| Formula | Symmetry | Method | Remark | Result | experimental value |
|---|---|---|---|---|---|
| B-N glass (30 at.% N, balance B, density 2.633 g/cm³) | - | r2SCAN+rVV10 | a learned potential made the glass | vibrational entropy at 300 K 0.794 k_B per atom; vibrational zero-point energy 134 meV atom⁻¹ | - |
| AlZn2CuS4 | I-42m | r²SCAN | - | S_vib(50 K) 21.6 J/(mol K); S_vib(100 K) 68.8 J/(mol K); S_vib(200 K) 156.0 J/(mol K); S_vib(298 K) 222.4 J/(mol K); S_vib(600 K) 352.8 J/(mol K); S_vib(1000 K) 452.8 J/(mol K) | - |
| VNb6Rb2Cl18 | R-3 | r2SCAN+U | - | Cv (T = 50 K) 167 J/(mol K); Cv (T = 100 K) 383 J/(mol K); Cv (T = 200 K) 564 J/(mol K); Cv (T = 298 K) 621 J/(mol K); Cv (T = 600 K) 659 J/(mol K); Cv (T = 1000 K) 670 J/(mol K) | - |
| Ru2FeV3 | Cmmm | r²SCAN | - | hull distance 68 meV atom⁻¹; cohesive energy (E_coh) 5.45 eV atom⁻¹; density of states at the Fermi energy 0.77 per eV per atom; unrenormalized Sommerfeld coefficient γ_0 10.92 mJ/(mol K²); ρ 8.75 g/cm^3 | - |
| Cu6Co | R-3m | PBEsol+DMFT | - | linear specific heat coefficient γ 32.830 mJ/(mol K²) | - |
| ScPdZn4 | F-43m | r²SCAN | - | hull distance 28 meV atom⁻¹; cohesive energy (E_coh) 2.75 eV atom⁻¹; density of states at the Fermi energy 0.74 per eV per atom; unrenormalized Sommerfeld coefficient γ_0 10.44 mJ/(mol K²); ρ 7.63 g/cm^3 | - |
| Bi4In5Mg2 | P2/m | r2SCAN+rVV10 | - | hull distance 121 meV atom⁻¹; cohesive energy (E_coh) 2.45 eV atom⁻¹; density of states at the Fermi energy 0.39 per eV per atom; unrenormalized Sommerfeld coefficient γ_0 10.1 mJ/(mol K²); ρ 7.86 g/cm^3; formation energy per atom including spin-orbit coupling 0.012 eV atom⁻¹ | - |
| HgFe2Y3 | P4/mmm | PBEsol+DMFT | not the ground state | linear specific heat coefficient γ 53.412 mJ/(mol K²) | - |
| Ta3Nb2Mo2 | R-3m | r²SCAN | - | hull distance 36 meV atom⁻¹; cohesive energy (E_coh) 6.95 eV atom⁻¹; density of states at the Fermi energy 0.97 per eV per atom; unrenormalized Sommerfeld coefficient γ_0 15.96 mJ/(mol K²); ρ 12.65 g/cm^3; formation energy per atom including spin-orbit coupling -0.093 eV atom⁻¹ | - |
| half-Heusler PtYSb | - | GGA-PBEsol | - | average linear CTE at 300 K 9.501 ppm/K; mean Gruneisen parameter ⟨γ⟩ (300 K) 1.832; C_P(T = 300 K) 73.20 J/(mol K); standard entropy at 298.15 K 115.32 J/(mol K) | - |
| TaCo2Al3 | P4/mmm | PBEsol+DMFT | - | linear specific heat coefficient γ 10.086 mJ/(mol K²) | - |
| Ni2SbP | Pnma | PET-MAD, harmonic, at constant volume, on a structure that the potential relaxed and DFT didn't | - | constant-volume heat capacity C_V at 298 K (MLIP, harmonic approximation) 91.6 J/(mol K) | - |
| Pt5Mg | Cmmm | r²SCAN | - | hull distance 1 meV atom⁻¹; cohesive energy (E_coh) 5.46 eV atom⁻¹; density of states at the Fermi energy 0.74 per eV per atom; unrenormalized Sommerfeld coefficient γ_0 10.44 mJ/(mol K²); ρ 18.21 g/cm^3; formation energy per atom including spin-orbit coupling -0.415 eV atom⁻¹ | - |
| B6O | R-3m | r²SCAN | - | Cv (T = 50 K) 0.7 J/(mol K); Cv (T = 100 K) 6.3 J/(mol K); Cv (T = 200 K) 35.7 J/(mol K); Cv (T = 298 K) 70.7 J/(mol K); Cv (T = 600 K) 133.0 J/(mol K); Cv (T = 1000 K) 157.5 J/(mol K) | B0.857143O0.142857 (alloy, R-3m): heat capacity = 10.24 J/(mol K) (298.15 K, calorimetric data of Tsagareishvili et al.) |
| C4H glass (density 2.796 g/cm³) | - | r2SCAN+rVV10 | a learned potential made the glass; the glass is under strong stress | vibrational entropy at 300 K 0.414 k_B per atom; vibrational zero-point energy 206 meV atom⁻¹ | - |
| SrLa3Cr4O12 | Cm | r²SCAN | - | hull distance 0.0 meV atom⁻¹; cohesive energy (E_coh) 6.15 eV atom⁻¹; density of states at the Fermi energy 0.26 per eV per atom; unrenormalized Sommerfeld coefficient γ_0 12.0 mJ/(mol K²); ρ 6.51 g/cm^3 | - |